{"formula": "tetragonal LiTi2", "sg": "I4/mmm", "xc": "PET-OMat-S (machine-learned potential)", "mean atomic volume [Å3/atom]": 18}
{"formula": "rock-salt LiCl", "sg": "Fm-3m", "xc": "DFT (PBE)", "mean atomic volume [Å3/atom]": 17, "lab value": "volume 17.00 Å³/atom (diffraction)"}
{"formula": "tetragonal BaSSb2Ti2", "sg": "P4/mmm", "case": "+1.6% uniaxial strain along [001]", "xc": "DFT (PBEsol)", "mean atomic volume [Å3/atom]": 24}
{"formula": "Co5CuSn6", "sg": "P-3m1", "xc": "DFT (LDA)", "mean atomic volume [Å3/atom]": 16}
{"formula": "half-Heusler AsLiZn", "sg": "F-43m", "xc": "DFT (r2SCAN)", "mean atomic volume [Å3/atom]": 17}
{"formula": "zinc blende BeS", "case": "at 9 GPa", "xc": "PET-OMAD-S+D3(BJ) (machine-learned potential)", "mean atomic volume [Å3/atom]": 13}
{"formula": "Ti2CGe MAX phase", "sg": "P63/mmc", "case": "at 6 GPa", "xc": "DFT (PBEsol)", "mean atomic volume [Å3/atom]": 13}
{"formula": "rock salt LaP", "sg": "Fm-3m", "case": "at 4 GPa", "xc": "PBE+rVV10L", "mean atomic volume [Å3/atom]": 26, "lab value": "LaP (Fm-3m) at ambient pressure: volume 27.34 Å³/atom (diffraction)"}
{"formula": "orthorhombic B2Gd3N3", "sg": "Cmmm", "xc": "DFT (r2SCAN)", "mean atomic volume [Å3/atom]": 13}
{"formula": "NaN3", "sg": "R-3m", "case": "started as R3m", "xc": "DFT (r2SCAN)", "mean atomic volume [Å3/atom]": 14}
{"formula": "triclinic I6PbPt2", "sg": "P-1", "xc": "r2SCAN+rVV10", "mean atomic volume [Å3/atom]": 37}
{"formula": "monoclinic AgF8W", "sg": "P2_1/m", "xc": "r2SCAN+U", "mean atomic volume [Å3/atom]": 15}